DFT results

Formula, Space group, System, Theory, Remark, Result, measured
EuSnSi3O9, P-6c2, -, r2SCAN meta-GGA, -, atomic volume 13 Å³/atom, -
CaV2O4, P1, -, r2SCAN+U, -, electron effective mass 21.00 mₑ, -
Cs3CaSn2Br9, Ima2, (1 1 0) slab, r2SCAN+rVV10, -, γ_surf 0.3 J/m2, -
Nb4AuC3, P6_3/mmc, -, r2SCAN meta-GGA, -, Re εr at 633 nm wavelength -3.3; ε″(633 nm) 26, -
ZrTe3 (zirconium tritelluride), P2_1/m, -, r2SCAN+rVV10, -, elastic constant C46 0.0 GPa, -
rock-salt PbSe, Fm-3m, "Tl on Pb's site, in the growth that favours it most", r2SCAN+rVV10 with HSE06 band edges, -, energy of defect formation with the Fermi level at the gap centre -0.18 eV, -
BaPt3In2, P6/mmm, -, r2SCAN meta-GGA, -, shear modulus of elasticity 50.3 GPa; modulus of elasticity 131 GPa; Poisson's ratio (μ) 0.30; density 12.1 g/cm^3; bulk modulus (K) 107 GPa; universal elastic anisotropy index 0.16, -
Ti3SnO7, P21/m, holes, HSE06 with spin–orbit coupling, -, Seebeck coefficient at 600 K and a carrier concentration of 1e+18 cm⁻³ 763 μV K⁻¹; Seebeck coefficient at 600 K and a carrier concentration of 1e+19 cm⁻³ 564 μV K⁻¹; Seebeck coefficient at 600 K and a carrier concentration of 1e+20 cm⁻³ 366 μV K⁻¹; Seebeck coefficient at 600 K and a carrier concentration of 1e+21 cm⁻³ 167 μV K⁻¹, -
Ca2Rh2GaSn3, Cm, -, r2SCAN meta-GGA, -, elastic constant C11 99.1 GPa; elastic constant C12 46.2 GPa; elastic constant C13 41.9 GPa; elastic constant C22 148 GPa; elastic constant C23 81.2 GPa; elastic constant C33 108 GPa, -
LaCo2Zn5, Immm, "(010) surface, 3.6 Å film", BEEF-vdW, doubtful, N(E) within ~0.2 eV of EF 0.700 states/eV per atom, -
TiMo2B4, Immm, -, r2SCAN meta-GGA, -, intrinsic resistivity at 300 K 13 μΩ·cm, -
C28H32N2O4S4, P-1, -, r2SCAN+rVV10, -, calculated VBM–CBM gap 3.6 eV, -
Y2NbIr4Si3, P-4m2, "As substitutional on Si (5-fold site), 1/12 substitution", optB88-vdW, -, N(E) within ~0.4 eV of EF 0.569 states/eV per atom, -
Sc2Te3 (scandium(III) telluride), R-3m, -, r2SCAN+rVV10, -, in-plane (ab) electron effective mass 0.46 mₑ; effective electron mass in the c direction 0.68 mₑ, -
BaAu2S2, I41/amd, -, HSEsol, -, calculated minimum vertical gap between the valence and conduction bands 2.36 eV; density 7.56 g/cm^3; formation energy ΔEcp relative to the most competing phases -55 meV per atom, optical gap = 2.49 eV (at an unstated temperature)
NiS(11-20) [R3m]/Rb2CaH4(001) [I4/mmm], -, -, r2SCAN+rVV10, this method failed a lab check: work of separation, work of separation (WoS) 0.52 J/m2, -